DFT results

We ran HSE06+D3 on AgCuZnGeTe4 (I-4) and found that its average volume per atom is 27.6 A^3/atom.
We ran HISS+SOC on rocksalt HfN (Fm-3m) (+2.4% axial strain in the [111] direction) and found that its average volume per atom is 11.6 A^3/atom. As measured, unstrained HfN (Fm-3m) has a volume of 11.53 Å³/atom (diffraction).
When ZrAu2Zn (Pmmn) is calculated with DFT-r2SCAN, the average volume per atom is 17.8 A^3/atom.
When In3Ga4SbAs6 (R3m) is calculated with PET-OMAD-S (machine-learned potential), the average volume per atom is 25.9 A^3/atom.
When Na2CoGaO4 (R-3m) is calculated with r2SCAN+U, the average volume per atom is 9.7 A^3/atom.
We ran DFT-r2SCAN on La2Pt4AuP3 (lanthanum platinum gold phosphide) (P-4m2) and found that its average volume per atom is 18.8 A^3/atom.
When Rh2TiGe (rhodium titanium germanide) (Fm-3m) is calculated with PBEsol+SOC, the average volume per atom is 14.0 A^3/atom.
When K2CoH5 (P4/mmm) is calculated with DFT-r2SCAN, the average volume per atom is 14.1 A^3/atom.
We ran DFT-r2SCAN on LaBi2O6 (lanthanum bismuth oxide) (P-31m) and found that its average volume per atom is 16.0 A^3/atom.
When CoWF6 (cobalt tungsten fluoride) (R-3) is calculated with DFT-PBEsol, the average volume per atom is 13.4 A^3/atom.
We ran DFT-PBEsol on Re4CN (P-6m2) and found that its average volume per atom is 11.3 A^3/atom.
We ran PET-OMat-S+D3(BJ) (machine-learned potential) on HfZrS3Se (Pm) (-2% axial strain in the [001] direction) and found that its average volume per atom is 22.2 A^3/atom.
We ran DFT (LDA) on orthoferrite SmFeO3 (Pnma) and found that its average volume per atom is 10.4 A^3/atom. When SmFeO3 (Pnma) is measured, the volume is 11.64 Å³/atom (296 K, diffraction).
We ran DFT-PBEsol on CoGe2 (cobalt germanide) (C2/m) and found that its average volume per atom is 14.1 A^3/atom.
When MgAu (Pm-3m) (no spin) is calculated with DFT-r2SCAN, the average volume per atom is 17.9 A^3/atom.
We ran MACE-MPA-0 (machine-learned potential) on the Fe-Co-Ni-Pd compound Fe5Co3NiPd (Cm) and found that its average volume per atom is 12.2 A^3/atom.
When Mn3B4 (manganese boride) (Immm) is calculated with MACE-MPA-0 (a learned potential that was trained on PBE), at its own relaxed structure and not DFT's, the average volume per atom is 7.5 A^3/atom. Experimentally, it has a volume of 8.24 Å³/atom (diffraction).
We ran DFT-HSE06 on FeTiSbO6 (P42nm) and found that its average volume per atom is 10.8 A^3/atom.
When SiH3Cl (Cmc21) is calculated with PET-OMat-S+D3(BJ) (machine-learned potential), the average volume per atom is 15.8 A^3/atom.
We ran DFT-r2SCAN on the Sc-Co-Ga compound Sc3Co2Ga7 (P2/m) and found that its average volume per atom is 16.6 A^3/atom.
We ran HSE06+D3 on C8H6S2 (P21/c) (+1.5% axial strain in the [001] direction) and found that its average volume per atom is 12.0 A^3/atom. Experiment gives unstrained C8H6S2 (P21/c) a volume of 11.00 Å³/atom (100 K, diffraction).
We ran DFT-r2SCAN on the V-Ta-Ir compound V2TaIr9 (P4/mmm) and found that its average volume per atom is 14.2 A^3/atom.
We ran DFT-r2SCAN on V4SnC2P (P-6m2) and found that its average volume per atom is 12.2 A^3/atom.
When MgCrFe2B4 (Pmmm) is calculated with rVV10, the average volume per atom is 9.1 A^3/atom.